First-principles data

compound  symmetry  functional  lattice constant a [Å]  lattice constant c [Å]  lab value
Rh2VSn  I4/mmm  RPBE  4.120  7.420  a = 4.062, c = 7.291 Å (diffraction)